In experiments on AlPO4 (P3221), the volume is 12.88 Å³/atom (298 K, diffraction). We ran DFT (r2SCAN) on ATO-type AlPO4 and found that its average volume per atom is 17.5 Å³/atom.
When v_O in Ba2 O6 Sr1 W1 (R-3, no. 148) is calculated with r²SCAN with HSE06 band edges (remark: further charges may be stable), the no. of unpaired electrons for defect charge +2 is 0.00 and the no. of unpaired electrons for defect charge +1 is 1.
We ran r²SCAN+rVV10 on the O5 Se2 (100) surface (P21/c, no. 14) (top layer 2 O, then 3 O, from the bulk band edges) and found that its surface ionization energy is 8.50 eV.
We ran r²SCAN with spin–orbit coupling on electrons in Zr2RuPtSb2 (I-42d) (remark: The undoped crystal's own electrons and holes change the coefficient by 10 μV/K or more up to 10¹⁸ per cm³ at 900 K, and the second set's often at heavier doping and lower temperature too. Those values hang on the gap, and on giving electrons and holes the same relaxation time. HSE06 gives these bands a gap of 1.59 eV) and found that its thermopower at 600 K for a doping level of 1e+18 cm⁻³ is -683 μV/K, its thermopower at 600 K for a doping level of 1e+19 cm⁻³ is -486 μV/K, its thermopower at 600 K for a doping level of 1e+20 cm⁻³ is -293 μV/K and its thermopower at 600 K for a doping level of 1e+21 cm⁻³ is -133 μV/K.
When Be(H2PO2)2 (P41212) is calculated with DFT (r2SCAN), the r2SCAN band gap without spin-orbit coupling is 6.50 eV.
When Ag1 Al1 Cd1 Te3 (Cm, no. 8) is calculated with r²SCAN+rVV10, the lattice thermal conductivity κ_a at room temperature from r2SCAN BTE calculations is 1.63 W/m·K, the lattice contribution to the thermal conductivity along b at room temperature (Boltzmann transport, r2SCAN meta-GGA) is 2.05 W/m·K, the κ_ph ∥ c (300 K, BTE, r2SCAN) is 1.65 W/m·K, the phonon mean free path at which the normalized cumulative κ_L reaches 0.5 (BTE with r2SCAN, T = 300 K) is 57.0 nm, the directionally averaged lattice thermal conductivity κ_l at room temperature for a monoisotopic composition (Peierls–Boltzmann equation, r2SCAN) is 1.78 W/m·K and the fractional four-phonon contribution to the inverse lifetime of heat-carrying phonons at room temperature from Boltzmann transport theory at the r2SCAN level is 28.7 %.
When n-type carriers in gamma0-Li2MgSiO4 is calculated with HSE06 with spin–orbit coupling, the thermopower at room temperature for a doping level of 1e+18 cm⁻³ is -406 μV/K, the thermopower at room temperature for a doping level of 1e+19 cm⁻³ is -215 μV/K and the thermopower at room temperature for a doping level of 1e+20 cm⁻³ is -69 μV/K.
When Hf_As in As16 S17 (P1, no. 1) is calculated with the study of a defect (r²SCAN+rVV10, along one configuration coordinate), the full width at half maximum of the defect emission at room temperature is 0.34 eV and the total Huang-Rhys (HR) factor of the defect centre is 25.7.
We ran DFT (r2SCAN) on Fe1 O1 Sc3 (Pm-3m, no. 221) (-0.5% isotropic strain within the (111) plane) and found that its lowest q = 0 optical phonon frequency ν_opt (minus sign if imaginary) is 123.8 1/cm.
When the Au1 Pt1 Ti1 (110) surface (I4mm, no. 107) (9.4 Å thick) is calculated with HISS+SOC, the vacuum work function is 4.93 eV.
When electrons in Na4OBr2 (I4/mmm) is calculated with r²SCAN with spin–orbit coupling, the thermopower at 900 K for a doping level of 1e+18 cm⁻³ is -499 μV/K, the thermopower at 900 K for a doping level of 1e+19 cm⁻³ is -304 μV/K and the thermopower at 900 K for a doping level of 1e+20 cm⁻³ is -129 μV/K.
When Y3Au2Ga (P4/mmm) is calculated with r²SCAN+D3(BJ), the electronic DOS in a window of about ±0.2 eV centered on the Fermi energy is 0.514 states/eV per atom.
We ran r²SCAN+U+rVV10 on Cl8 Co2 Li1 Tl3 (P-3m1, no. 164) and found that its formation energy per atom is -1.21 eV/atom.
We ran hybrid DFT (HSE06) on Ba1 Mn3 O12 P3 (Imma, no. 74) and found that its ε_∞ is 3.27, its refractive index is 1.81, its Δn is 0.188, its below-bandgap Fresnel reflectance is 0.083 and its electronic contribution to the polarizability is 25.2 Å³ per formula unit.
When Ac1 Cr1 O6 Sb1 (Cc, no. 9) is calculated with r²SCAN+U, the energy above the convex hull is 17 meV atom⁻¹, the crystal density is 6.58 g/cc and the formation energy with SOC is -2.482 eV/atom.
We ran r²SCAN+rVV10 on BiSbTe2S (R3m) and found that its exfoliation energy (E_exf) is 19.1 meV Å⁻², its monolayer ionization potential is 5.406 eV, its net magnetic moment per unit area of a freestanding monolayer is 0 μB per nm², its calculated offset of the lowest direct gap above the band gap E_g in a free-standing single layer is 0.27 eV and its calculated E_g(monolayer) − E_g(bulk) is 0.59 eV.